r²SCAN+rVV10 with HSE06 band edges predicts that a carbon-on-arsenic substitution in In4HgAs4Se (No. 160) (3a position with (x, y, z) = (0, 0, 0.25)) has a (-/0) defect level above the top of the valence band of 0.03 eV and a (-/0) defect level below the bottom of the conduction band of 0.27 eV.
DFT (r2SCAN) predicts that Au2AgPtBa8 (No. 10) has a density of states at the Fermi energy including spin-orbit interaction of 0.78 per eV per atom.
DFT (PBEsol) gives cadmium selenogallate (No. 111) (remark: without LO-TO splitting) a top zone-centre optical mode of 264 cm^-1. Measurements on CdGa2Se4 (I-4) find a highest zone-centre phonon of 257 cm⁻¹ (single crystal, room-temperature Raman).
DFT (r2SCAN) predicts that La3Zn8Al3 (Immm) has a 3p orbital population per Al atom (occupied states) of 2.7 and an aluminum 3p band centre (filled states only, Fermi level at zero) of -2.87 eV.
DFT (PBEsol) predicts that the (001) surface plane of Sc2SbSe (No. 59) (film thickness 20.7 Å) has a density of states within about 0.2 eV of the Fermi energy of 0.535 states/eV per atom.
DFT (r2SCAN) gives Ni4V3Si4 (No. 71) a 3d-projected local density of states at the Fermi level per eV per vanadium atom of 0.70, a 3d-projected local density of states at the Fermi level per eV per nickel atom of 0.35 and a 3p-projected local density of states at the Fermi level per eV per silicon atom of 0.13.
r²SCAN+rVV10 gives HfTl2Sb2O6 (No. 12) a valence band DOS mass of 0.98 mₑ, a hole effective density of states (Nv) at 300 K of 2.5e+19 cm^-3 and a splitting of the top two valence bands of 1.56 eV.
r²SCAN+rVV10 predicts that tetradymite (Bi2Te2S) (No. 166) (calculated at 300 K) has a median group velocity of heat-carrying phonons along the direction of highest thermal conductivity of 1.1 km/s and a median lifetime of the phonons responsible for heat conduction along the easiest heat-flow direction of 21 ps.
r²SCAN+rVV10 gives GaYCs2I6 (No. 225) a max. NQR freq. (I) of 94.8 MHz.
r²SCAN+rVV10 predicts that La4GeSbS2 (No. 10) has an average Bader volume of La of 23.6 Å³, an average Bader volume of Ge of 36.5 Å³, an average Bader volume of Sb of 40.8 Å³ and an average Bader volume of S of 30.6 Å³.
DFT (r2SCAN) predicts that Hg3Cd3Se2Te4 (No. 8) (+2.4% strain along the [010] axis, no transverse cell relaxation) has a minimum optical phonon frequency ω_min at the Γ point (imaginary modes negative) of 19.48 cm^-1.
r²SCAN+rVV10 predicts that SnIn4AgSe8 (No. 160) has a 4d orbital population per Ag atom (occupied states) of 9.8, a silver 4d band centre (filled states only, Fermi level at zero) of -4.22 eV, a 5s orbital population per In atom (occupied states) of 1.0, an indium 5s band centre (filled states only, Fermi level at zero) of -6.86 eV, a 5p orbital population per In atom (occupied states) of 1.6 and a 5s orbital population per Sn atom (occupied states) of 1.5.